Simulation summary

[r2SCAN] Ir2Ca3As4 (space group C2/m, #12): volume = 21.3 Å³/atom
[r²SCAN+U+rVV10] MoAg2CsBr8 (space group P-1, #2): volume = 32.1 Å³/atom
[TM] L12 Ir3Ta: volume = 14.7 Å³/atom; vs lab value: volume = 14.67 Å³/atom (diffraction)
[r²SCAN+U] nickel tellurite (space group R-3, #148): volume = 15.2 Å³/atom